Ta2VO6 [P42/mnm] / a test of r²SCAN+U's magnetic order (no splitting calculated) (remark: not an altermagnet) / mean AM spin splitting at the HSE06 level 0.000 eV
Y₂MgPdO₆ [P2₁/c], p-type transport / HSE06+SOC / maximum power factor divided by relaxation time at 300 K 12 ×10¹⁰ W/(m K² s) / maximum power factor divided by relaxation time at 600 K 21 ×10¹⁰ W/(m K² s) / maximum power factor divided by relaxation time at 900 K 23 ×10¹⁰ W/(m K² s)
Im-3m Fe(100) on I4mm BaSrTi2O6(110) [perovskite (100)] / r²SCAN+rVV10 (remark: this method failed a lab check: work of separation) / work of separation W_sep 2.83 J m-2
alpha-rhombohedral boron, 300 K / r2SCAN / median MFP of heat-carrying phonons 250 nm / thermal-conductivity-weighted median phonon group velocity 8.8 km s⁻¹ / thermal-conductivity-weighted median phonon lifetime 30 ps
TlFeCrF₆ [Cc] / r²SCAN+U / volume magnetization μ_0M 0.54 T
CsVS₂ [C2/c] / r²SCAN+rVV10 shifted to the HSE06 gap / calculated E_onset − E_g 0.20 eV / threshold energy for direct absorption of 10 per micrometer 3.46 eV / α at 589 nm (direct transitions only) 0.83 per μm / theoretical maximum power conversion efficiency of a 0.5 μm thick solar cell from direct absorption 18.7 %
NaCoFeF₆ [P-31c] / r²SCAN+U / effective mass of electrons in the (001) plane 49 m₀
Ti4Ru3Cu [Fmmm] / PET-OMAD-S (machine-learned potential) / bulk modulus B_0 185 GPa
ferroelastic lead(II) phosphate / r²SCAN+rVV10 / root-mean-square displacement of Pb along one axis at 298 K 0.126 Å / root-mean-square displacement of P along one axis at 298 K 0.095 Å / root-mean-square displacement of O along one axis at 298 K 0.129 Å
orthorhombic bismuth metasilicate [Cmc2₁] / r2SCAN / energy above the convex hull 11 meV/atom / cohesive energy of the solid 4.91 eV atom⁻¹ / mass density 7.82 g/cm^3 / formation energy with SOC -1.865 eV atom⁻¹
CsH₂PO₂ (cesium hypophosphite) [Pnma], electrons in the conduction band / r²SCAN+SOC / absolute Seebeck coefficient S(T = 600 K) at doping level N = 1e+18 cm⁻³ -704 μV/K / absolute Seebeck coefficient S(T = 600 K) at doping level N = 1e+19 cm⁻³ -506 μV/K / absolute Seebeck coefficient S(T = 600 K) at doping level N = 1e+20 cm⁻³ -309 μV/K / absolute Seebeck coefficient S(T = 600 K) at doping level N = 1e+21 cm⁻³ -124 μV/K
Ba₂HfZrO₆ [Fm-3m] / HSE06 / ion-clamped dielectric constant 4.18 / refractive index n 2.05 / birefringence magnitude 0.000 / below-gap reflectance 0.118 / clamped-ion polarisability 18.1 Å³ per formula unit
Sc₂CuSe [Cmcm] / r2SCAN / Re(ε) at 633 nm -1.7 / imaginary permittivity ε″ at 633 nm 7.7
Ca₄Bi₆O₁₃ [Amm2] / r2SCAN / frequency of the highest phonon mode 732 cm-1 / highest zone-center longitudinal optical phonon frequency 714 cm-1 / centroid of the phonon DOS 266 cm-1 / Debye temp. (from avg. phonon frequency) 511 K / largest frequency gap in the phonon band structure 35 cm-1 / zero-point energy 49.5 meV/atom
GaAl₂P₂Sb [I-4m2], 4 GPa / HSE06 / calculated lowest direct bandgap 1.715 eV
K₃VS₄ (potassium tetrathiovanadate(V)) [Pnma], 300 K / r²SCAN+rVV10 / cubic anharmonicity of the forces at classical thermal amplitudes as a percentage of the harmonic term 20 / four-phonon percentage of the total scattering rate of heat-carrying phonons 24 / percentage contribution of tunneling to thermal conductivity 48
GaAl₂BN₄ [I-4] / SOGGA / effective mass of electrons 0.46 m₀
TiMnRu₂ [P4/mmm] / r2SCAN / density of electronic states at ε_F 0.46 per eV per atom
Ir2WO7 [P21/c] / r²SCAN+rVV10 / atomic volume 10.9 Å3/atom
Mg₂Al₂Te₂Se₃ [P-3m1], 300 K / r²SCAN+rVV10 / 50% quantile of the κ_L-weighted phonon frequency distribution 56 cm-1 / 90% quantile of the κ_L-weighted phonon frequency distribution 99 cm-1
sigma-Ta₂Al [P4₂/mnm], +1% strain along [100], no Poisson relaxation / EAM (force field) / ΔE vs. the undeformed cell 1.261 meV/atom / uniaxial stress (+ tensile, − compressive) 2.207 GPa
Ti₃NiIr₂Ga₃ [P-62m] / r2SCAN / Ni–Ga nearest-neighbor distance 2.43 Å / Ir–Ga nearest-neighbor distance 2.62 Å / Ti–Ir nearest-neighbor distance 2.67 Å
R-niobium(V) oxide / r2SCAN / shear elastic modulus 55.3 GPa / Young's modulus of elasticity 149 GPa / Poisson ratio 0.34 / mass density 4.50 g/cm^3 / K 155 GPa / universal anisotropy factor A_U 1.3; vs experimental value: Nb2O5 (P2/m): shear modulus = 58.5 GPa (polycrystal, 295 K, sonic resonance), Poisson's ratio = 0.32 (polycrystal, 295 K, sonic resonance); Nb2O5 (phase not stated): Young's modulus = 180 GPa (298 K), density = 4.55 g/cm³
Ta₂NbW₃Mo₆ [Immm] / r2SCAN / average partial charge on tantalum by Bader partitioning 0.70 e / average partial charge on niobium by Bader partitioning 0.74 e / average partial charge on tungsten by Bader partitioning -0.26 e / average partial charge on molybdenum by Bader partitioning -0.23 e